Calculated properties

At the DFT-HSE06 level, monoclinic InGaAlSb3 [Cm, #8] (under uniaxial strain of +3% in the [001] direction) shows a calculated Eg of 0.9 eV.
According to DFT-r2SCAN, orthorhombic Cu2CdVS2Se2 [Fmm2, #42] (in the Cu2CdSnS2Se2 lattice) has a lowest optical phonon frequency at Γ (imaginary shown as negative) of 62.75 cm^-1.
According to r2SCAN+rVV10 and r2SCAN, hexagonal antiperovskite Ba3SbN has a Froehlich coupling parameter of the electron polaron of 1.21, an Eb (electron polaron) of 33 meV, an electron-polaron mass m_pol of 0.46 m_0, a dimensionless Fröhlich hole–phonon coupling constant of 1.02, a hole-polaron binding energy Eb of 27 meV and a hole-polaron mass m_pol of 0.33 m_0.
At the DFT-r2SCAN level, tetragonal Ni2B [I4/mcm, #140] shows a mean density of states in a window of roughly ±0.2 eV centred on EF of 0.585 states/eV per atom.
According to evGW0@r2SCAN, Mg5AsP7 [Cm] has a calculated direct gap Eg,dir of 1.398 eV.
At the DFT-r2SCAN level, the (111) surface of cubic NiP2 [Pa-3] (ending in 3 P over P) shows an E_surf of 1.4 J m⁻².
At the DFT-r2SCAN level, cubic Pu3Pb [Pm-3m, #221] shows a magnetic moment at the Pu site of 5.59 μB and a magnetic moment at the Pb site of -0.24 μB.
At the r2SCAN+rVV10 level, Ag2TaF8 [C2/m] shows a DOS at the Fermi level (SOC included) of 0.11 per eV per atom.
At the HSE06+D3 level, rhombohedral Ni3S2 (remark: D3 may have made this false) shows a characteristic Debye temperature Θ of 462 K.
In experiments on CrN (Pnma), the bulk modulus is 262 GPa (powder, 295 K, synchrotron XRD in a diamond-anvil cell). According to DFT-r2SCAN, hexagonal CrN [P63/mmc, #194] has a normalized volume derivative of the magnetic moment, (V/M)(dM/dV) of 1.05 and a hydrostatic bulk modulus of 248 GPa.
According to DFT-r2SCAN, trigonal CaScNi2Ge2 [P-3m1, #164] has a density of states at the Fermi level of 0.51 per eV per atom.
At the r2SCAN+rVV10 level, InSb [P4/nmm] (remark: doubtful) shows an average band velocity magnitude at EF of 5.506 10⁵ m/s.
According to r2SCAN+rVV10, Li2Te(110) [Fm-3m] with a TiO2(110) [P42/mnm] overlayer has a work per unit area to separate the interface into two free surfaces of 0.895 J m⁻², a d_min (film–substrate) of 1.98 Å and an interface dipole of 0.250 eV.
According to DFT-PBEsol, Nd2MnIr2 [C2/m] has a cell volume per atom of 20 Å3/atom.
According to r2SCAN with HSE06 band edges, the interface between Be5Au and InGaAs2(110) (remark: this method failed its lab check) has a ΦBn of -0.05 eV and a ΦBp of 0.57 eV.
According to HISS, Zr3Mg [Pmmm] has a mean density of states in a window of roughly ±0.2 eV centred on EF of 0.559 states/eV per atom.